DFT results

Calculations on As2 Ga4 P1 Sb1 (R3m, #160) with r2SCAN yield a lowest zone-center optical phonon frequency (negative if imaginary) of 45.09 cm⁻¹.
Calculations on Cl6 Cs2 Fe1 Li1(110) (Fm3̄m, #225) (slab thickness = 14.1 Å) with r2SCAN+rVV10 (remark: not the ground state) yield a computed band gap of 1.33 eV.
Calculations on Si(001)/Er₃Si₅(112̄1) heterointerface with Al atoms occupying Si sites (areal density 1.69 × 10¹⁴ cm⁻²) with HSE06 (remark: another sort of site lies lower; a coarse k-mesh; an idealized interface; the same calculation in r2SCAN failed its lab check) yield a change in electron barrier height upon doping of -0.07 eV.
Calculations on Y2ZnC (P63/mmc) with r2SCAN yield a reflectance at a wavelength of 450 nm of 46 %, a reflectance at a wavelength of 550 nm of 48 %, a reflectance at a wavelength of 633 nm of 43 % and a reflectance at a wavelength of 650 nm of 44 %.
With r2SCAN, we obtain for PaNpPu2S4 (P2/m) a density of states at the Fermi level with spin-orbit coupling of 0.76 per eV per atom.
With r2SCAN, we obtain for Ga1 Ge2 Nd1 O7 (P2₁/c, #14) (remark: 4f levels left out) a pressure coefficient of the band gap dE_g/dP of 42.5 meV/GPa, a computed band-gap deformation potential dE_g/d ln V of -6.09 eV, a computed direct-gap volume deformation potential a_V of -5.64 eV and an incompressibility K of 143 GPa.
With r2SCAN+rVV10, we obtain for CsCrUS4 (P-1) a heat of formation of -1.42 eV/atom.
With r2SCAN, we obtain for Ba2 Ca1 O4 Sr1 (P2/m, #10) a shortest O–X distance (X in the first shell) of 2.518 Å and a maximum distance from O to its first-shell neighbors of 2.748 Å.
Calculations on Ag1 Cu2 F8 Si1 (P1̄, #2) with r2SCAN yield an elastic modulus c45 of 2.4 GPa, an elastic modulus c46 of -4.5 GPa and an elastic modulus c56 of -2.9 GPa.
Calculations on B2 Ca1 Ge1 O6 (R3̄, #148) with HSE06 yield a computed E_g^dir of 6.94 eV and a bandgap calculated with spin–orbit coupling (SOC) of 6.70 eV.
With r2SCAN, we obtain for Al2 O9 P2 Rb2 (P1̄, #2) a P–O nearest-neighbor distance of 1.49 Å, an Al–O nearest-neighbor distance of 1.69 Å and a Rb–O nearest-neighbor distance of 2.82 Å.
Calculations on Sr6CdHf(BO3)6 (R-3) (at 300 K) with r2SCAN yield a phonon frequency below which 50% of the heat is carried for a grain size of 100 nm of 50 cm⁻¹ and a phonon frequency below which 90% of the heat is carried for a grain size of 100 nm of 159 cm⁻¹.
With r2SCAN, we obtain for Ba2 In1 Pt2 (Immm, #71) an electric field gradient V_zz at Ba of -12.6 ×10²¹ V/m², an asymmetry parameter η of the Ba EFG tensor of 0.57, a Ba quadrupolar coupling magnitude of 71.8 MHz, a max. NQR freq. (Ba) of 37.8 MHz, an electric field gradient V_zz at In of 10.2 ×10²¹ V/m² and an asymmetry parameter η of the In EFG tensor of 0.47.
Calculations on a Cd substitutional on Ag (CdAg) (site 4 of 4) in Ag5 Al3 Sr2 (C222, #21) (1/15 substitution) with LDA yield a N(E) within ~0.4 eV of E_F of 0.379 states/eV per atom.
Calculations on In2 Na2 S1 Se3 (C2, #5) with r2SCAN+rVV10 yield a heat of formation of -0.99 eV/atom.
With r2SCAN+rVV10, we obtain for tetragonal Y₂BiO₂(001) on hexagonal LaZn₅(101̄0), fit 3 a work of separation per unit area of 2.28 J m⁻², a minimum atom–atom distance between film and substrate of 2.93 Å and a Φ(Y₂BiO₂) − Φ(LaZn₅) of 0.0254 eV.
Calculations on Li2 Rh2 Sn2 Ti1 Zr1 (P4̄m2, #115) with r2SCAN yield a m_e* of 2.30 m_e.
With r2SCAN+rVV10, we obtain for Ca1 Sr4 Te5 (I4/mmm, #139) a c_V(298 K) of 0.237 J/(g K).
With rMS-RPBEl, we obtain for Br1 F6 Li1 (R3̄m, #166) a hole eff. mass (directional harmonic avg.) of 3.274 m_e.
With r2SCAN, we obtain for Ag2 Al2 In1 (P4/mbm, #127) an Ag 4d partial density of states at the Fermi level per eV per Ag atom of 0.046, an In 5s partial density of states at the Fermi level per eV per In atom of 0.13, an In 5p partial density of states at the Fermi level per eV per In atom of 0.33 and an Al 3p partial density of states at the Fermi level per eV per Al atom of 0.24.
With LDA, we obtain for an I substitutional on Se (ISe) (site 3 of 4) in Mg1 S4 Se4 Zn7 (P3m1, #156) (doped with 25% iodine) a computed maximum gap around the Fermi energy of 0.677 eV and a computed highest occupied to lowest unoccupied eigenvalue gap of 0.000 eV.
In experiments on NiWO4 (P2/c), the bulk modulus is 137 GPa (monoclinic wolframite, powder, high-pressure synchrotron XRD). With r2SCAN, we obtain for wolframite NiWO₄ a bulk modulus K of 175 GPa.
With r2SCAN+rVV10, we obtain for Cl3 Fr1 Ge1 (R3m, #160) an rms displacement of Fr along c at 298 K of 0.188 Å, an rms thermal displacement of Fr atoms normal to the c axis at 298 K of 0.184 Å, an rms displacement of Ge along c at 298 K of 0.134 Å, an rms thermal displacement of Ge atoms normal to the c axis at 298 K of 0.137 Å, an rms displacement of Cl along c at 298 K of 0.191 Å and an rms thermal displacement of Cl atoms normal to the c axis at 298 K of 0.190 Å.
Calculations on Ni in an interstitial position (Niᵢ) in Hf3 O12 Sc4 (P1̄, #2) with r2SCAN, against HSE06's band edges yield a donor ionization energy of 1.92 eV, an acceptor transition level relative to the valence band maximum of 4.88 eV and a trap depth of the deepest defect level, relative to the nearest band edge of 2.10 eV.